r²SCAN+rVV10 gives Cs3LaSm2Te6 in C2/m (remark: 4f levels left out) a distance to the convex hull of 1 meV/atom, a calculated density of 5.41 g/cm^3 and a formation energy with SOC of -1.693 eV/atom.
MACE-MPA-0 (machine-learned potential) predicts that ScAl2N3 in Amm2 has a cell volume per atom of 11.1 Å3/atom.
PET-OMAD-S (machine-learned potential) predicts that ZrMoSiGe in Pmm2 (remark: doubtful: it relaxed to a cell whose proportions differ from the given one's by over 8%; without LO-TO splitting) has a highest-frequency Γ mode without LO–TO splitting of 407 cm-1.
r2SCAN gives BaMg3Pd2 in Cmcm a real part of the dielectric function at 633 nm of -10 and an ε_2 at 633 nm of 9.1.
r2SCAN predicts that CsReF8 in P4/nmm has an average Cs Bader charge of 0.97 e, an average Re Bader charge of 3.54 e and an average F Bader charge of -0.56 e.
PBE gives cubic BaTiO3 a cell volume per atom of 13.0 Å3/atom. When it is measured, the volume is 12.89 Å³/atom (diffraction).
PBEsol+DMFT gives a (010) film of TiTaO4 (about 11 Å thick (on the ordered crystal's own axes), with Se for the outermost O) a largest long-lived d-shell local moment in the paramagnetic state of 0.915 μ_B and a largest instantaneous d-shell magnetic moment of 1.395 μ_B.
r2SCAN gives CoNi2B3 in Cmcm a maximum local magnetic moment of 0.40 μ_B, a μ_0M_s of 0.00 T, an absolute DOS spin polarization at E_F of 0.00 % and an energy gain of the FM state over the most stable alternative spin configuration of -4 meV per magnetic atom.
PBEsol predicts that CsO in Cmce (under uniaxial strain of +2.25% in the [010] direction) has a low-frequency dielectric constant of 9.7.
PBEsol predicts that KLi2AgI4 in Aem2 (remark: doubtful) has a harmonic average of the effective mass of holes over crystal directions of 2.378 mₑ.
r2SCAN gives NbV2Ga4 in I4/mmm a bulk modulus B_0 of 138 GPa.
r2SCAN predicts that Ca2PaH8 in Immm has an on-site magnetic moment m_Pa of 0.70 μ_B.